DFT results

475 °C-annealed GaAs with a GaP content of 50% and zinc doping of 10^19.3 cm⁻³ (growth conditions: 1000 °C, anion share 0.6, 10^−1 bar hydrogen); VASP (PBEsol with hybrid band edges); log10 of the holes per cm³: 19.30; acceptor level: 0.0337 eV; supersaturation: -0.351 eV
silver magnesium indium sulfide AgMg2InS4 in Cm; strained cells' stresses (r2SCAN); longitudinal modulus, as AMSET was given it: 78 GPa
alpha-AlF3 in R-3c; r²SCAN; electronic permittivity: 1.93; lowest optical vibration: 120 cm⁻¹; highest vibration at Γ, with the longitudinal shift: 805 cm⁻¹; polar coupling factor 1/ε∞ − 1/ε0: 0.308
rock-salt MgO; GLLB-SC; hole mass (harmonic mean over directions): 1.065 m_e
C15 Laves phase BaPd2 in Fd-3m; LDA; volume: 20.0 Å³/atom
sodium lithium oxide NaLiO6 in I-42d; r²SCAN (remark: the magnetic order is undecided); net moment: 0.00 μB/atom
lonsdaleite Si, (0001) plane strained biaxially by +3%; SCAN; computed smallest direct gap: 0.895 eV; vs measured: unstrained Si (Fd-3m): smallest direct gap 3.43 eV (0 K, at zone centre)
ReO2F in Cmmm; r2SCAN+rVV10; energy of formation: -1.85 eV/atom
Li3EuMoN4 in P-43m; the free ion's multiplets; free f ion's effective moment at 300 K: 3.1 μB
lutetium aluminum tantalum oxide LuAlTa2O8 in P2; GGA-PBEsol; density: 8.562 g/cm³; mean distance to the nearest neighbour: 1.935 Å; lattice constant a: 4.731 Å; lattice constant b: 5.621 Å; lattice constant c: 5.045 Å; β of the conventional cell: 90.82 °
ErSbTe in P4/nmm; GGA-PBE; energy of formation: -1.05 eV/atom
rock-salt HfC; r²SCAN; phonon-limited resistivity at 300 K: 13.1 μΩ cm; vs measured: resistivity 37 μΩ cm (295 K, handbook value)
yttrium manganese palladium oxide YMn2PdO6 in Cmmm; r2SCAN+U; energy of formation: -2.16 eV/atom
CaO, (001) film, about 14 Å thick; RPBE; ionization energy: 3.90 eV
L12 InPt3 in Pm-3m; r²SCAN; net moment: 0.00 μB/atom
GaTa4Te4Se4 in F-43m; GGA-PBE; density: 8.05 g/cm³; energy above competing phases: -15 meV/atom; cohesive energy: 4.84 eV/atom; states at Fermi level: 0.87 per eV per atom
Zr-Nb-W-Al compound Zr4Nb5WAl2 in Amm2; r2SCAN with the coupling to phonons; Sommerfeld coefficient γ in r2SCAN: 115.78 mJ/(mol K²)
dhcp Pd in P6_3/mmc; GGA-PBE; volume: 15.3 Å³/atom; vs measured: Pd (Fm-3m): volume 14.71 Å³/atom (diffraction)
LiCd2BrCl4 in P3m1; TASK; computed excess of the least direct gap over the band gap in TASK: 0.06 eV
W-Nb compound W3Nb2 in I4/mmm; r²SCAN; lowest optical phonon at the zone centre (negative if imaginary): 104.7 cm⁻¹
MgZrS2 in P4/mmm, wavelength: 633, thickness: 10; PBEsol, for the best-conducting or the mean polarisation; energy of the lowest plasmon for the best-conducting or the mean polarisation: 2.90 eV
Sb3AsO2S4 in P2_1; r2SCAN+D4; mean electron mass: 0.48 m_e
CaSb3O4I3 in Cm; optB86b-vdW; density: 5.86 g/cm³
strontium zinc fluoride Sr2ZnF6 in I4/mmm; r²SCAN; energy of formation: -3.62 eV/atom